Computed values

PET-OMAD-S (machine-learned potential) predicts that WC-type zirconium monotelluride (uniaxially strained by -1.2% along [0001]) has a V/N of 23.4 Å³/atom. Measurements on unstrained ZrTe (P-6m2) find a volume of 23.68 Å³/atom (diffraction).
PET-OMAD-S (machine-learned potential) predicts that ZrMoNb2N4 [P-6m2] has a softest optical mode frequency at q = 0 (negative if unstable) of 116.0 1/cm.